Simulation summary

Crystal, Space group, System, lab value, Functional, Cell volume per atom [Å3/atom]
magnesium metavanadate (MgV₂O₆), No. 2, -, MgV2O6 (C2/m): volume 11.28 Å³/atom (diffraction), r²SCAN+U, 11.2
BaPtGe₂, No. 166, -, -, LDA, 22.6
BiP, P21/m, at 0.5 GPa, -, GGA-PBEsol, 24.1
CaLaPt₂Ni₆B₂, No. 191, +2% (0001) biaxial strain, -, GGA-PBEsol, 13.6
double perovskite CaHe₂ZrF₆, -, -, -, PET-MAD-S 1.6 (machine-learned potential), 15.9
Ru₇Cu, No. 35, -, -, GGA-PBEsol, 13.2
InGa2Al2As5, Cm, -, -, PET-OMat-S (machine-learned potential), 24.8
3R-molybdenum(IV) selenide, -, +1.2% (0001) biaxial strain, -, CHGNet 0.3.0+D3(BJ) (machine-learned potential), 20.0
Gd₃CI₃, No. 11, -, -, r²SCAN+rVV10, 28.7
Rb₂Ni₂PtS₄, No. 69, -, -, r²SCAN, 23.2
FrFePO₄·6H₂O, No. 44, -, -, r²SCAN+U, 10.2
Ti3Mo5, P4/mmm, +2.4% biaxial strain in the (110) plane, -, r²SCAN+SOC, 16.0